Q: What does r2SCAN shifted to the HSE06 gap + spin-orbit coupling give for KPb<sub>2</sub>Cl<sub>5</sub> (space group P2<sub>1</sub>/c, monoclinic)?
A: The n(0) is 2.06, the electronic contribution to the dielectric constant is 4.24, the refractive index at 589 nm is 2.14, the birefringence Δn at long wavelengths is 0.019, the birefringence (λ = 589 nm) is 0.020 and the Abbe number is 18.

Q: What does r2SCAN, initial state alone give for Ba<sub>6</sub>Bi<sub>3</sub>O<sub>2</sub> (space group I4/mmm, tetragonal) (element: Ba)?
A: The site-averaged Ba 3d5/2 BE (initial-state approximation) is 778.59 eV and the span of 3d5/2 core-level energies over all barium sites without final-state effects is 0.12 eV.

Task: estimate the r2SCAN+rVV10 with HSE06 band edges result for arsenic on the selenium site (As<sub>Se</sub>) in HgGa<sub>4</sub>As<sub>4</sub>Se (space group R3m, rhombohedral) (growth conditions giving the lowest defect formation energy).
Answer: defect formation energy with E<sub>F</sub> halfway between the VBM and CBM 0.68 eV

Q: What does r2SCAN give for the random-alloy phase of BaSn<sub>0.381</sub>Ti<sub>0.619</sub>O<sub>3</sub> (space group Pm-3m, cubic)?
A: The ΔE<sub>mix</sub> is -4.1 meV per atom, the regular-solution interaction parameter is -0.087 eV per shared site, the theoretical density is 6.46 g/cm³ and the V/V<sub>Vegard</sub> − 1 is 0.9 %.

Task: estimate the r2SCAN+U result for In<sub>2</sub>CrF<sub>6</sub> (space group P-1, triclinic) (300 K).
Answer: wavenumber below which modes carry 50% of the heat in a polycrystal with 100 nm grains 55 cm^-1 and wavenumber below which modes carry 90% of the heat in a polycrystal with 100 nm grains 292 cm^-1

Task: estimate the r2SCAN + spin-orbit coupling result for ordered TiMnFeGe<sub>0.5</sub>Si<sub>0.5</sub> (space group P-4m2, tetragonal).
Answer: spin-only magnetisation 1.01 T

Q: What does r2SCAN give for 155Gd Mössbauer spectroscopy of Gd<sub>3</sub>Co<sub>2</sub>Ge<sub>4</sub> (space group C2/m, monoclinic)?
A: The ⟨δ⟩ relative to the SmPd<sub>3</sub> source is 0.50 mm/s.

Q: What does r2SCAN+rVV10 give for KNdS<sub>2</sub> (space group R-3m, rhombohedral)?
A: The elastic constant C<sub>11</sub> is 95.3 GPa, the elastic constant C<sub>12</sub> is 26.0 GPa, the elastic constant C<sub>13</sub> is 25.8 GPa, the elastic constant C<sub>33</sub> is 67.5 GPa, the elastic constant C<sub>44</sub> is 28.7 GPa and the elastic constant C<sub>14</sub> is 9.8 GPa.

Task: estimate the r2SCAN+rVV10 result for Fr<sub>2</sub>LiInSb<sub>2</sub> (space group Ibam, orthorhombic).
Answer: atomic volume 37 A^3/atom

Q: What does r2SCAN give for Cu5Zn8 (space group I-43m)?
A: The formation enthalpy is -0.1 eV/atom.
When it is measured, the formation enthalpy is -158 kJ/mol, or -0.126 eV/atom (298 K).

Q: What does r2SCAN give for monoclinic HfO<sub>2</sub> ((010) in-plane biaxial strain of -2%)?
A: The atomic volume is 11 A^3/atom.
Experiment gives unstrained HfO2 (P21/c) a volume of 11.53 Å³/atom (diffraction).

Task: estimate the r2SCAN+rVV10 result for NiAl (111) on a GdGaO<sub>3</sub> (110) substrate.
Answer: minimum interfacial distance 1.74 Å and potential step due to the interface dipole 0.17 eV

Task: estimate the r2SCAN result for NbWB (space group Cmcm, orthorhombic).
Answer: mean net atomic charge of Nb from Bader analysis 1.21 e, mean net atomic charge of W from Bader analysis -0.17 e and mean net atomic charge of B from Bader analysis -1.04 e

Task: estimate the Boltzmann equation in r2SCAN result for GeSi8C9 (space group I-4m2) (temperature: 300).
Answer: average κ<sub>L</sub> (r2SCAN, 300 K) 196.58 W/m-K, smallest principal value of the lattice thermal conductivity tensor at room temperature from the Boltzmann transport equation with r²SCAN 186.00 W/m-K, ratio of maximum to minimum directional lattice thermal conductivity at room temperature from the Boltzmann transport equation with the r2SCAN functional 1.17 and mean fractional phonon linewidth at room temperature from r²SCAN Boltzmann transport calculations 0.15 %

Task: estimate the r2SCAN result for V6WRe (space group P4/mmm).
Answer: resistivity × MFP, worst axis 8.29 ×10⁻¹⁶ Ω m²

Task: estimate the r2SCAN shifted to the HSE06 gap result for CaMnGe (space group P4/nmm, tetragonal).
Answer: refractive index perpendicular to the c axis at 589 nm 4.21 and n (E ∥ c, λ = 589 nm) 4.13

Q: What does MS0 give for Rb<sub>2</sub>Hg<sub>3</sub>Ti<sub>2</sub>S<sub>8</sub> (space group P-1, triclinic)?
A: The hole conductivity effective mass (directional harmonic mean) is 1.268 m0.

Task: estimate the r2SCAN+rVV10 result for olivine-type CaYbInS<sub>4</sub>.
Answer: mean net atomic charge of Ca from Bader analysis 1.55 e, mean net atomic charge of Yb from Bader analysis 1.89 e, mean net atomic charge of In from Bader analysis 1.33 e and mean net atomic charge of S from Bader analysis -1.19 e

Task: estimate the r2SCAN with HSE06 band edges result for a substitutional iron impurity at the germanium site (Fe<sub>Ge</sub>) in Ba<sub>2</sub>GeO<sub>4</sub> (space group P2<sub>1</sub>/c, monoclinic) (remark: further charges may be stable).
Answer: E<sub>CBM</sub> - E(2+/+) 4.63 eV, E(+/0) - E<sub>VBM</sub> 1.98 eV, E<sub>CBM</sub> - E(+/0) 3.85 eV, E(0/-) - E<sub>VBM</sub> 2.81 eV and E<sub>CBM</sub> - E(0/-) 3.01 eV

Q: What does r2SCAN give for Fe5Si (space group P4/mmm)?
A: The minimum iron–silicon bond distance d<sub>min</sub> is 2.43 Å and the closest Fe–Fe contact distance is 2.48 Å.

Q: What does r2SCAN+rVV10 give for AuLa3N (space group Cmcm)?
A: The n(N 2p) per atom summed over filled states is 3.9 and the E<sub>F</sub>-referenced center of mass of the occupied N 2p partial DOS is -2.96 eV.

Task: estimate the HSE06 result for AgCoI<sub>4</sub> (space group I-4, tetragonal).
Answer: calculated band gap in one spin channel 2.83 eV

Task: estimate the PET-MAD-S 1.6+D3(BJ) (machine-learned potential) result for C<sub>22</sub>H<sub>4</sub>F<sub>8</sub>O<sub>2</sub> (space group P-1, triclinic).
Answer: lowest q = 0 optical phonon frequency ν<sub>opt</sub> (minus sign if imaginary) 35.77 cm^-1

Q: What does HSE06 give for Ba<sub>3</sub>ZnTaNbO<sub>9</sub> (space group P3m1, trigonal)?
A: The calculated lowest direct bandgap is 4.897 eV.

Task: estimate the r2SCAN+rVV10 result for melt-quenched amorphous HfO<sub>2</sub>-BaO-ZrO<sub>2</sub> (37 mol% BaO and 25 mol% ZrO<sub>2</sub>, balance HfO<sub>2</sub>) (remark: a learned potential made the glass; this method failed its lab check; its conductivities tend to be low).
Answer: harmonic (Allen-Feldman) thermal conductivity at 100 K 0.333 W/m-K, harmonic (Allen-Feldman) thermal conductivity at 150 K 0.435 W/m-K, harmonic (Allen-Feldman) thermal conductivity at 200 K 0.509 W/m-K, harmonic (Allen-Feldman) thermal conductivity at 250 K 0.561 W/m-K, harmonic (Allen-Feldman) thermal conductivity at 400 K 0.642 W/m-K and harmonic (Allen-Feldman) thermal conductivity at 500 K 0.666 W/m-K

Task: estimate the r2SCAN result for a sheet of VSe2H.
Answer: ionization potential (IP) 6.1 eV

Q: What does r2SCAN+SOC give for Y<sub>2</sub>Rh<sub>2</sub>PbSi (space group Imma, orthorhombic)?
A: The formation enthalpy is -0.8 eV/atom.

Task: estimate the B3LYP result for KEuPSe<sub>4</sub> (space group P2<sub>1</sub>/m, monoclinic).
Answer: spin moment per Eu atom 6.93 μ_B

Task: estimate the r2SCAN+D3(BJ) result for Mo2ReS4Se2 (space group No. 8) ((001)-plane biaxial strain: -0.75%).
Answer: cell length a 12.49 Å, b-axis lattice constant 3.214 Å, lattice constant c 9.668 Å, theoretical density 6.605 g/cm³, average nearest-neighbor distance 2.413 Å and minimum distance from Se to its nearest neighbors 2.528 Å

Q: What does r2SCAN give for La<sub>3</sub>Sn<sub>7</sub> (space group Cmmm, orthorhombic)?
A: The lightness in the CIE L*a*b* color space is 81, the a* (CIELAB colour) is 3, the b* value is 0.00 and the CIELAB chroma C* is 3.

Q: What does r2SCAN give for ZnRhTeO<sub>6</sub> (space group P-31c, trigonal)?
A: The DOS at the Fermi level is 0.38 per eV per atom.

Q: What does r2SCAN give for LaNi<sub>4</sub>B (space group P6/mmm, hexagonal)?
A: The pressure coefficient dω/dp of the highest optical phonon is 5.4 cm-1/GPa, the mode Grüneisen parameter γ(ω<sub>max</sub>) is 1.44, the γ<sub>min</sub> for phonon modes with ω ≥ 50 cm-1 is 0.2 and the K is 154 GPa.